- In2ZnAg (R-3m): GGA-PBEsol volume per atom 20.0 Å3/atom
- alpha-Al4SiC4: GGA-PBEsol volume per atom 11.3 Å3/atom; vs experimental value: volume = 11.20 Å³/atom (298 K, diffraction)
- C19H17Cl2PPd (P-1): r2SCAN+rVV10 volume per atom 11.0 Å3/atom
- CaBa (P4/nmm): r²SCAN volume per atom 54.9 Å3/atom